Simulation summary

r²SCAN+rVV10 shifted to the HSE06 gap run on C15H20Cl2SiZr (P-1) finished: absorption threshold for vertical transitions at α = 1 μm⁻¹ = 3.89 eV, theoretical blueshift of the absorption onset from the bandgap = 0.05 eV, absorption threshold for vertical transitions at α = 10 μm⁻¹ = 3.89 eV, α at 589 nm (direct transitions only) = 0.00 per μm, ideal PCE at 0.5 μm absorber thickness (direct transitions only) = 0.1 %
r²SCAN+rVV10 run on Sr4BiSbO (Cmcm) finished: bulk modulus B = 44 GPa
DFT-r2SCAN run on Sc3NiRh2 (P4/mmm) finished: Vzz at the Ni nucleus = 0.64 ×10²¹ V/m², asymmetry parameter of the electric field gradient at Ni = 0.00, modulus of the nickel nuclear quadrupole coupling e²Qq/h = 2.51 MHz, highest-frequency Ni NQR line = 1.26 MHz, Vzz at the Rh nucleus = 1.79 ×10²¹ V/m², asymmetry parameter of the electric field gradient at Rh = 0.00
r²SCAN+rVV10 run on TlSrPS4 (Pnma) finished: root-mean-square displacement of phosphorus atoms along a at 298 K = 0.125 Å, rms displacement of P along the b axis at 298 K = 0.108 Å, √⟨u_c²⟩ of P at 298 K = 0.120 Å, root-mean-square displacement of sulfur atoms along a at 298 K = 0.146 Å, rms displacement of S along the b axis at 298 K = 0.140 Å, √⟨u_c²⟩ of S at 298 K = 0.138 Å
r²SCAN+U+rVV10 run on MnVOF5·4H2O (P21) finished: ρ = 2.64 g/cm^3, E_compound − E_competing phases = 7 meV/atom
r²SCAN+rVV10 run on C14H12Ag2N8S2 (Aea2) finished: average volume of silver atoms by Bader partitioning = 21.8 Å3, average volume of carbon atoms by Bader partitioning = 9.2 Å3, average volume of nitrogen atoms by Bader partitioning = 15.5 Å3, average volume of hydrogen atoms by Bader partitioning = 6.4 Å3, average volume of sulfur atoms by Bader partitioning = 26.4 Å3
TPSSh run on alpha-AgGaO2 (R-3m) finished: theoretical minimum vertical band gap = 2.777 eV [lab value: AgGaO2 (Pna21): band gap = 2.19 eV (powder)]
DFT-PBEsol run on Ba2LaRuO6 (P-1), Lu-on-Ba substitution (LuBa), 25% Lu doping (remark: not the ground state) finished: total spin magnetic moment of the cell = 5 Bohr magnetons
DFT-r2SCAN run on MgZrCoRh (P4mm) finished: interband ε2 averaged over 800–2500 nm = 40
DFT-PBEsol run on In4NAs2P (P3m1) finished: volume per atom = 24.1 A^3/atom
DFT-r2SCAN run on Eu2Zn2As3 (C2/m) finished: real part of the dielectric constant at a wavelength of 633 nm = 12, imaginary part of the dielectric function at 633 nm = 6.1
r²SCAN+rVV10 run on KNd3Te8 (P21/c) (remark: 4f levels left out) finished: convex hull distance ΔE_hull = 0.0 meV/atom, ρ = 6.23 g/cm^3, spin-orbit-corrected formation energy per atom = -1.333 eV/atom
DFT-r2SCAN run on TlAg2HgF8 (F222) finished: convex hull distance ΔE_hull = 11 meV/atom, atomization energy per atom = 2.88 eV/atom, ρ = 7.56 g/cm^3, spin-orbit-corrected formation energy per atom = -1.584 eV/atom
DFT-r2SCAN run on SrNiPtGe2 (I-4m2) finished: modulus of the nickel nuclear quadrupole coupling e²Qq/h = 3.01 MHz, highest-frequency Ni NQR line = 1.50 MHz, Vzz at the Ge nucleus = 7.57 ×10²¹ V/m², modulus of the germanium nuclear quadrupole coupling e²Qq/h = 35.9 MHz, highest-frequency Ge NQR line = 5.98 MHz
DFT-r2SCAN run on Ge2ON2 (Cc) finished: conduction-band effective mass at 4° from the normal to the (001) plane = 0.26 mₑ, electron m* at 4° relative to the a axis = 0.33 mₑ, electron effective mass along b = 0.37 mₑ
DFT-r2SCAN run on Pd5Au4In (P4/mmm) finished: reflectivity (450 nm) = 54 %, reflectivity (550 nm) = 60 %, reflectivity (633 nm) = 65 %, reflectivity (650 nm) = 65 %